First-principles data

Ba2MgBi2 (Cmc21), (010) surface, ending in Ba over Bi, from the bulk band edges by HSE06 hybrid DFT → VBM depth below vacuum 3.07 eV
Cu2InAlTe4 (I-42m), Cu on In's site, in the growth that favours it most by r2SCAN+rVV10 with HSE06 band edges (remark: further charges may be stable) → defect formation energy E^f for a mid-gap Fermi level 0.43 eV
hexagonal Y6MnBi2 (P-62m, No. 189) by r2SCAN+rVV10 → incompressibility 57 GPa
PtSe2 (Fd-3m) by DFT (PBEsol) → atomic volume 23.6 Å³/atom [lab value: PtSe2 (P-3m1): volume = 20.18 Å³/atom (diffraction)]
AlB2-type yttrium diboride (P6/mmm, No. 191) by r2SCAN meta-GGA → phonon-limited basal-plane resistivity at 300 K 14.04 micro-ohm cm, phonon-limited resistivity along the c axis at 300 K 15.46 micro-ohm cm, electron-phonon coupling strength λ 0.410, electronic mean free path ℓ at 300 K 9.739 nm [lab value: resistivity = 39 μΩ cm (AlB2 type, single crystal, in the basal plane), resistivity = 39 μΩ cm (300 K)]
orthorhombic YIrAl4 (Cmcm, No. 63) by r2SCAN meta-GGA → mean Bader basin volume V_Bader of Y 16.0 Å³, mean Bader basin volume V_Bader of Ir 36.7 Å³, mean Bader basin volume V_Bader of Al 14.2 Å³
Ni2Pd9AlTe2 (P4/mmm), double counting: fixed, bands: pbesol, kelvin: 600 by PBEsol+DMFT at 600 K with a fixed double counting, paramagnetic → charge gap of the paramagnetic DMFT solution 0.0 eV, largest persistent on-site moment along one axis in the paramagnetic DMFT solution 0.84 Bohr magnetons, largest single-axis instantaneous local moment from dynamical mean-field theory 1.05 Bohr magnetons
orthorhombic antiperovskite Sr3SiO (100)/cubic InP (110) by r2SCAN+rVV10 → interfacial work of separation 1.32 J/m², minimum interfacial distance 2.52 Å